DFT results

At the PBEsol level, TaRuAs [F-43m, cubic] shows a lowest optical phonon at the zone centre (negative if imaginary) of 180.6 cm⁻¹, a mean linear thermal expansion coefficient at 300 K of 5.628 10⁻⁶/K, a mean Grüneisen parameter at 300 K of 1.584, a heat capacity at constant pressure at 300 K of 70.29 J/(mol K), an entropy at 298.15 K of 90.96 J/(mol K) and a birefringence (extraordinary less ordinary index) of 0.000.

According to PET-OMAD-S (machine-learned potential), MgSO4 [Cmcm] (at 2.5 GPa) has a lowest optical phonon at the zone centre (negative if imaginary) of 150.4 cm⁻¹, a mean linear thermal expansion coefficient at 300 K of 11.18 10⁻⁶/K, a mean Grüneisen parameter at 300 K of 1.037, a heat capacity at constant pressure at 300 K of 96.30 J/(mol K) and an entropy at 298.15 K of 86.70 J/(mol K). Experiment gives MgSO4 (Cmcm) at ambient pressure a linear thermal expansion coefficient of 12.5 10⁻⁶/K (300 K, neutron powder diffraction). Experiment gives MgSO4 (orthorhombic) at ambient pressure a standard entropy of 91.6 J/(mol K) (298 K). Experiment gives MgSO4 (phase not stated) at ambient pressure a heat capacity of 23.06 cal/(mol K) (298 K).

According to PBEsol, SrTa2O6 [P-31m, trigonal] has a lowest optical phonon at the zone centre (negative if imaginary) of 25.54 cm⁻¹, a mean linear thermal expansion coefficient at 300 K of 6.351 10⁻⁶/K, a mean Grüneisen parameter at 300 K of 0.754, a heat capacity at constant pressure at 300 K of 172.53 J/(mol K) and an entropy at 298.15 K of 202.14 J/(mol K).

According to PBEsol, InAlBP3 [Cm, monoclinic] has a lowest optical phonon at the zone centre (negative if imaginary) of 86.67 cm⁻¹, a mean linear thermal expansion coefficient at 300 K of 3.844 10⁻⁶/K, a mean Grüneisen parameter at 300 K of 0.598, a heat capacity at constant pressure at 300 K of 120.48 J/(mol K) and an entropy at 298.15 K of 131.82 J/(mol K).

According to PET-OMAD-S (machine-learned potential), CuAl3As2Se2 [P-4m2, tetragonal] has a lowest optical phonon at the zone centre (negative if imaginary) of 59.30 cm⁻¹, a mean linear thermal expansion coefficient at 300 K of 6.098 10⁻⁶/K, a mean Grüneisen parameter at 300 K of 0.737, a heat capacity at constant pressure at 300 K of 181.44 J/(mol K) and an entropy at 298.15 K of 248.96 J/(mol K).

At the PET-OMAD-S (machine-learned potential) level, LaCN2F [Cmcm, orthorhombic] shows a lowest optical phonon at the zone centre (negative if imaginary) of 83.58 cm⁻¹, a mean linear thermal expansion coefficient at 300 K of 18.10 10⁻⁶/K, a mean Grüneisen parameter at 300 K of 2.056, a heat capacity at constant pressure at 300 K of 97.00 J/(mol K) and an entropy at 298.15 K of 115.80 J/(mol K).

According to PBEsol, YAu2 [I4/mmm, tetragonal] has a lowest optical phonon at the zone centre (negative if imaginary) of 79.69 cm⁻¹, a mean linear thermal expansion coefficient at 300 K of 13.24 10⁻⁶/K, a thermal expansion coefficient across the c axis at 300 K of 14.79 10⁻⁶/K, a thermal expansion coefficient along the c axis at 300 K of 10.16 10⁻⁶/K, a mean Grüneisen parameter at 300 K of 2.233 and a heat capacity at constant pressure at 300 K of 75.72 J/(mol K).

According to PBEsol, HfPtSi [F-43m, cubic] has a lowest optical phonon at the zone centre (negative if imaginary) of 184.6 cm⁻¹, a mean linear thermal expansion coefficient at 300 K of 6.157 10⁻⁶/K, a mean Grüneisen parameter at 300 K of 1.567, a heat capacity at constant pressure at 300 K of 69.81 J/(mol K), an entropy at 298.15 K of 94.05 J/(mol K) and a mean electronic relative permittivity of 15.31.

At the PBEsol level, Ca2AgSn [Fm-3m, cubic] shows a lowest optical phonon at the zone centre (negative if imaginary) of 54.61 cm⁻¹, a mean linear thermal expansion coefficient at 300 K of 19.09 10⁻⁶/K, a mean Grüneisen parameter at 300 K of 1.618, a heat capacity at constant pressure at 300 K of 100.48 J/(mol K) and an entropy at 298.15 K of 178.88 J/(mol K).

According to r2SCAN, NbRhSi [F-43m, cubic] has a lowest optical phonon at the zone centre (negative if imaginary) of 249.2 cm⁻¹, a mean linear thermal expansion coefficient at 300 K of 5.449 10⁻⁶/K, a mean Grüneisen parameter at 300 K of 1.496, a heat capacity at constant pressure at 300 K of 67.41 J/(mol K) and an entropy at 298.15 K of 75.03 J/(mol K).

At the PET-OMAD-S (machine-learned potential) level, cubic Ti2C shows a lowest optical phonon at the zone centre (negative if imaginary) of 231.3 cm⁻¹, a mean linear thermal expansion coefficient at 300 K of 1.749 10⁻⁶/K, a mean Grüneisen parameter at 300 K of 0.307, a heat capacity at constant pressure at 300 K of 55.62 J/(mol K) and an entropy at 298.15 K of 48.72 J/(mol K).

According to r2SCAN, chalcopyrite CuGaSe2 [I-42d, tetragonal] (P = 2 GPa) has a lowest optical phonon at the zone centre (negative if imaginary) of 62.02 cm⁻¹, a mean linear thermal expansion coefficient at 300 K of 7.086 10⁻⁶/K, a mean Grüneisen parameter at 300 K of 0.932, a heat capacity at constant pressure at 300 K of 94.56 J/(mol K) and an entropy at 298.15 K of 141.96 J/(mol K). As measured, CuGaSe2 (chalcopyrite, I-42d) at ambient pressure has a linear thermal expansion coefficient of 5 10⁻⁶/K (along c).

According to PET-OMAD-S (machine-learned potential), MgBeGe2As4 [I-4] has a lowest optical phonon at the zone centre (negative if imaginary) of 72.83 cm⁻¹, a mean linear thermal expansion coefficient at 300 K of 6.111 10⁻⁶/K, a mean Grüneisen parameter at 300 K of 0.669, a heat capacity at constant pressure at 300 K of 179.60 J/(mol K) and an entropy at 298.15 K of 242.96 J/(mol K).

At the r2SCAN level, orthorhombic FeS2 (P = 2 GPa) shows a lowest optical phonon at the zone centre (negative if imaginary) of 214.1 cm⁻¹, a mean linear thermal expansion coefficient at 300 K of 7.280 10⁻⁶/K, a mean Grüneisen parameter at 300 K of 1.440, a heat capacity at constant pressure at 300 K of 60.96 J/(mol K) and an entropy at 298.15 K of 50.61 J/(mol K). Experiment gives FeS2 (Pa-3) at ambient pressure a Grüneisen parameter of 1.47 (298 K, from measured expansion, compressibility, heat capacity). Experiment gives FeS2 (Pnnm) at ambient pressure a standard entropy of 53.91 J/(mol K) (298.15 K, evaluated compilation). Experiment gives FeS2 (marcasite, Pnnm) at ambient pressure a heat capacity of 62.43 J/(mol K) (298 K). Experiment gives FeS2 (pyrite, Pa-3) at ambient pressure a linear thermal expansion coefficient of 9.1 10⁻⁶/K (313 K).

At the PET-OMAD-S (machine-learned potential) level, delafossite AgAlO2 [R-3m, rhombohedral] (P = 3 GPa) shows a lowest optical phonon at the zone centre (negative if imaginary) of 94.66 cm⁻¹, a mean linear thermal expansion coefficient at 300 K of 6.931 10⁻⁶/K, a thermal expansion coefficient across the c axis at 300 K of 9.109 10⁻⁶/K, a thermal expansion coefficient along the c axis at 300 K of 2.574 10⁻⁶/K, a mean Grüneisen parameter at 300 K of 1.297 and a heat capacity at constant pressure at 300 K of 73.72 J/(mol K).

At the PBEsol level, Ga2BAs3 [P3m1, trigonal] shows a lowest optical phonon at the zone centre (negative if imaginary) of 56.18 cm⁻¹, a mean linear thermal expansion coefficient at 300 K of 5.998 10⁻⁶/K, a thermal expansion coefficient across the c axis at 300 K of 6.651 10⁻⁶/K, a thermal expansion coefficient along the c axis at 300 K of 4.691 10⁻⁶/K, a mean Grüneisen parameter at 300 K of 0.792 and a heat capacity at constant pressure at 300 K of 132.42 J/(mol K).

According to r2SCAN, TiRuIrGa [F-43m, cubic] has a lowest optical phonon at the zone centre (negative if imaginary) of 196.1 cm⁻¹, a mean linear thermal expansion coefficient at 300 K of 6.926 10⁻⁶/K, a mean Grüneisen parameter at 300 K of 1.896, a heat capacity at constant pressure at 300 K of 93.28 J/(mol K) and an entropy at 298.15 K of 114.92 J/(mol K).

At the PBEsol level, InAl2N3 [Cmc21, orthorhombic] shows a lowest optical phonon at the zone centre (negative if imaginary) of 126.2 cm⁻¹, a mean linear thermal expansion coefficient at 300 K of 3.465 10⁻⁶/K, a mean Grüneisen parameter at 300 K of 0.795, a heat capacity at constant pressure at 300 K of 100.80 J/(mol K) and an entropy at 298.15 K of 84.90 J/(mol K).

According to r2SCAN, Be2Si2P3As [C2, monoclinic] has a lowest optical phonon at the zone centre (negative if imaginary) of 169.0 cm⁻¹, a mean linear thermal expansion coefficient at 300 K of 4.498 10⁻⁶/K, a mean Grüneisen parameter at 300 K of 0.703, a heat capacity at constant pressure at 300 K of 153.20 J/(mol K) and an entropy at 298.15 K of 140.80 J/(mol K).

According to PET-OMAD-S (machine-learned potential), elpasolite Cs2KAlF6 [Fm-3m] has a lowest optical phonon at the zone centre (negative if imaginary) of 67.28 cm⁻¹, a mean linear thermal expansion coefficient at 300 K of 28.07 10⁻⁶/K, a mean Grüneisen parameter at 300 K of 1.581, a heat capacity at constant pressure at 300 K of 227.1 J/(mol K) and an entropy at 298.15 K of 312.8 J/(mol K).

According to PET-OMAD-S (machine-learned potential), Hf2TiAlC4 [Pmmm, orthorhombic] has a lowest optical phonon at the zone centre (negative if imaginary) of 111.2 cm⁻¹, a mean linear thermal expansion coefficient at 300 K of 8.438 10⁻⁶/K, a mean Grüneisen parameter at 300 K of 2.072, a heat capacity at constant pressure at 300 K of 154.64 J/(mol K) and an entropy at 298.15 K of 151.44 J/(mol K).

At the PBEsol level, smithsonite (ZnCO3) [R-3c, rhombohedral] shows a lowest optical phonon at the zone centre (negative if imaginary) of 150.5 cm⁻¹, a mean linear thermal expansion coefficient at 300 K of 10.90 10⁻⁶/K, a mean Grüneisen parameter at 300 K of 1.460, a heat capacity at constant pressure at 300 K of 80.05 J/(mol K) and an entropy at 298.15 K of 80.85 J/(mol K). In experiments on it, the linear thermal expansion coefficient is 23.51 10⁻⁶/K (calcite type, along c, 298 K), the heat capacity is 80.1 J/(mol K) (smithsonite, 298 K) and the standard entropy is 82.4 J/(mol K) (smithsonite, 298 K).

According to PET-OMAD-S (machine-learned potential), BeO [P42/mnm, tetragonal] has a lowest optical phonon at the zone centre (negative if imaginary) of 163.1 cm⁻¹, a mean linear thermal expansion coefficient at 300 K of 4.534 10⁻⁶/K, a thermal expansion coefficient across the c axis at 300 K of 0.498 10⁻⁶/K, a thermal expansion coefficient along the c axis at 300 K of 12.61 10⁻⁶/K, a mean Grüneisen parameter at 300 K of 0.873 and a heat capacity at constant pressure at 300 K of 26.60 J/(mol K). In experiments on BeO (P63mc), the linear thermal expansion coefficient is 9.2 10⁻⁶/K (in the basal plane, 301 to 1145 K), the Grüneisen parameter is 1.19 (298 K) and the heat capacity is 25 J/(mol K) (293 K). In experiments on BeO (hexagonal, P63mc), the linear thermal expansion coefficient is 7.47 10⁻⁶/K (along c). In experiments on BeO (wurtzite, P63mc), the linear thermal expansion coefficient is 9 10⁻⁶/K (ceramic).

According to PET-OMAD-S (machine-learned potential), BaBi [C2/m] has a lowest optical phonon at the zone centre (negative if imaginary) of 33.95 cm⁻¹, a mean linear thermal expansion coefficient at 300 K of 20.57 10⁻⁶/K, a mean Grüneisen parameter at 300 K of 1.552, a heat capacity at constant pressure at 300 K of 50.84 J/(mol K) and an entropy at 298.15 K of 111.62 J/(mol K).